Computed values

hexagonal LuTa7O19 (P-6c2, hexagonal)
functional: DFT (r2SCAN)
mean phonon frequency ⟨ω⟩ for Lu atoms: 92 cm-1
mean phonon frequency ⟨ω⟩ for Ta atoms: 182 cm-1
mean phonon frequency ⟨ω⟩ for O atoms: 462 cm-1

orthorhombic Zn2TaN3 (Cmc2_1, orthorhombic)
functional: DFT (r2SCAN)
calculated E_g of the non-polar reference phase: 1.71 eV

triclinic NaP15 (P-1, triclinic), sulfur on the phosphorus site (SP), atomic position 2i: 0.11, 0.91, 0.35
functional: r2SCAN+rVV10 with HSE06 band edges
emission FWHM at 300 K for hole capture in charge state 0: 0.45 eV

trigonal BaCuO6I (P312, trigonal), sulfur on the oxygen site (SO), 4.17% S-doped
functional: r2SCAN+D3(BJ)
total magnetic moment per cell: 8 Bohr magnetons
maximum spin magnetic moment on a single atom: 1.012 Bohr magnetons

Zr2Cu2GeSiSb2 (P-4m2)
functional: PET-MAD-S 1.6 (machine-learned potential)
mean atomic volume: 18.5 Å3/atom

Sc4Au3Ge (R-3m)
functional: DFT (r2SCAN)
R(450 nm): 43 %
R(550 nm): 38 %
R(633 nm): 37 %
R(650 nm): 38 %

tetragonal YPt2CuGa (I-4m2, tetragonal)
functional: DFT (r2SCAN)
gallium 4s occupation number per atom: 1.3
Ga 4s-band center vs. E_F (occupied states): -6.94 eV
gallium 4p occupation number per atom: 2.3
Ga 4p-band center vs. E_F (occupied states): -3.93 eV

B2 AuMg, under biaxial strain of +0.75% in the (001) plane
functional: EAM (force field)
frequency of the lowest Γ-point optical mode (negative values denote imaginary frequencies): 251.2 cm-1

orthorhombic FeCo4Pt5 (Pmmm, orthorhombic), neutral hydrogen in an interstitial position (H_i), 40-atom supercell
functional: SOGGA
average DOS within approximately ±0.4 eV of the Fermi level: 1.096 states/eV per atom
spin polarisation of the electronic states near the Fermi level: -57.61 %
total magnetic moment per cell: 49.4 Bohr magnetons
maximum spin magnetic moment on a single atom: 2.989 Bohr magnetons

rhombohedral ScV6Sn4 (R-3m, rhombohedral)
functional: DFT (r2SCAN)
principal EFG component V_zz at the Sc site: -2.42 ×10²¹ V/m²
(V_xx − V_yy)/V_zz at the Sc site: 0.02
magnitude of the Sc quadrupole coupling constant: 12.9 MHz
frequency of the uppermost Sc NQR line: 2.76 MHz
principal EFG component V_zz at the V site: -4.85 ×10²¹ V/m²
(V_xx − V_yy)/V_zz at the V site: 0.20

orthorhombic Na3Sr2EuBiSb2 (Amm2, orthorhombic)
functional: r2SCAN+rVV10
saturation magnetisation μ_0M_s: 0.29 T

(10-11) hexagonal SiTe2 surface (P6_3mc, hexagonal)
functional: r2SCAN+rVV10
specific surface energy: 0.20 J m⁻²

cubic Cs2Si2Te2Se3 (P2_13, cubic)
functional: hybrid DFT (HSE06)
calculated electronic band gap: 2.67 eV

monoclinic Zn2(BO3)(OH) (P2_1, monoclinic)
functional: DFT (r2SCAN)
F_vib including zero-point energy at 50 K: 114 meV per atom
F_vib including zero-point energy at 100 K: 113 meV per atom
F_vib including zero-point energy at 200 K: 104 meV per atom
F_vib including zero-point energy at 298 K: 89 meV per atom
F_vib including zero-point energy at 600 K: 13 meV per atom
F_vib including zero-point energy at 1000 K: -138 meV per atom

orthorhombic PbUO4 (Pbcm, orthorhombic), antisite uranium on the lead sublattice (UPb)
functional: hybrid DFT (HSE06)
remark: further charges may be stable
(-/2-) charge transition level above the VBM: 1.95 eV
(-/2-) charge transition level below the CBM: 1.19 eV

monoclinic Cs2LaPuSe4 (P2/m, monoclinic)
functional: r2SCAN+rVV10
magnetic moment: 0.62 μB per atom

cubic perovskite CsEuF3
functional: DFT (r2SCAN)
L* value: 34
a* (CIELAB colour): 2
CIELAB b*: 24
C* value in CIELAB color space: 25

orthorhombic In3Ga2AlN6 (Pmm2, orthorhombic)
functional: DFT-PBEsol
frequency of the lowest Γ-point optical mode (negative values denote imaginary frequencies): 76.63 cm-1
isotropic average of the lattice thermal conductivity tensor at 300 K: 61.02 W m-1 K-1
orientation-averaged phonon thermal conductivity at 300 K for isotopically pure material: 63.18 W m-1 K-1

triclinic GaV2O5 (P-1, triclinic)
functional: r2SCAN+U
volume increase of the Li-filled structure relative to the unfilled host: 2.6 %
mean lithium intercalation potential: 1.70 V
energy above competing phases after full Li insertion: 52 meV per atom
moles of Li atoms taken up per mole of host formula units: 0.33
average binding energy of interstitial Li: 1.70 eV

monoclinic Sr5As2P6 (C2/m, monoclinic)
functional: r2SCAN+rVV10
stiffness coefficient c11: 94.0 GPa
stiffness coefficient c12: 26.0 GPa
stiffness coefficient c13: 28.5 GPa
stiffness coefficient c22: 99.9 GPa
stiffness coefficient c23: 27.0 GPa
stiffness coefficient c33: 89.7 GPa

α-GeSe
functional: HSEsol
calculated electronic band gap: 1.16 eV
measured: band gap = 1.2 eV (optical)

K2NiF4-type Sr2TiO4, lithium on the strontium site (LiSr), under the most favorable growth conditions for the defect
functional: r2SCAN with HSE06 band edges
formation energy with the Fermi level at midgap: 1.42 eV

orthorhombic Nb4W3Mo (Pmmm, orthorhombic)
functional: DFT (r2SCAN)
ρ × λ (worst axis): 8.76 ×10⁻¹⁶ Ω m²

orthorhombic AcUPu2O8 (Pmmm, orthorhombic)
functional: hybrid DFT (HSE06)
calculated smallest valence-to-conduction band separation at the same k-point: 1.45 eV

triclinic C11H9NO2 (P-1, triclinic)
functional: r2SCAN+rVV10
stiffness coefficient c11: 20.5 GPa
stiffness coefficient c12: 12.6 GPa
stiffness coefficient c13: 11.2 GPa
stiffness coefficient c22: 15.5 GPa
stiffness coefficient c23: 8.2 GPa
stiffness coefficient c33: 31.0 GPa

orthorhombic LiO2 (Immm, orthorhombic)
functional: DFT (r2SCAN)
Δ_SC: 0.58 meV
relative variation of the superconducting energy gap Δ: 210 %
London penetration depth λ_L: 73 nm
ξ: 79 nm
electronic specific heat coefficient γ including electron-phonon enhancement: 3.8 mJ/(K² mol of formula units)
spin-summed density of states at the Fermi energy: 0.33 per eV per atom

tetragonal CaAu2Ga2 (I4/mmm, tetragonal)
functional: DFT (r2SCAN)
abs. cross section per particle volume (small sphere in water, 400–700 nm): 27 μm²/μm³
abs. cross section per particle volume (small sphere in water, 700–1350 nm): 4.1 μm²/μm³

cubic Ba2OsH6 (Fm-3m, cubic)
functional: DFT (r2SCAN)
mean on-site interatomic force constant (IFC) for Ba: 77 N/m
mean on-site interatomic force constant (IFC) for Os: 436 N/m
mean on-site interatomic force constant (IFC) for H: 78 N/m

tetragonal Na4UO5 (I4/m, tetragonal)
functional: SevenNet-0+D3(BJ) (machine-learned potential)
heat of formation: -2.46 eV per atom
measured: formation enthalpy = -2457 kJ/mol (298.15 K, assessed value quoted from a thermodynamic review)

NixZn1−xO (x = 0.938) (Fm-3m, cubic), disordered solid solution
functional: r2SCAN+U
ΔH_mix: 1.5 meV per atom
solid-solution interaction parameter W: 0.051 eV per shared site
crystallographic density D_x: 6.79 g/cc
relative excess volume V^E/V_Vegard: 0.0 %

rhombohedral Ba6SrCa8 (R-3, rhombohedral)
functional: DFT (r2SCAN)
stiffness coefficient c11: 21.4 GPa
stiffness coefficient c12: 6.1 GPa
stiffness coefficient c13: 6.7 GPa
stiffness coefficient c33: 23.7 GPa
stiffness coefficient c44: 3.6 GPa
stiffness coefficient c14: 3.1 GPa

alpha-HgCrO4
functional: DFT (r2SCAN)
mercury 5d occupation number per atom: 9.8
mercury 5d band centre (filled states only, valence band top at zero): -4.91 eV
chromium 3d occupation number per atom: 3.9
chromium 3d band centre (filled states only, valence band top at zero): -3.89 eV
oxygen 2p occupation number per atom: 4.7
oxygen 2p band centre (filled states only, valence band top at zero): -2.59 eV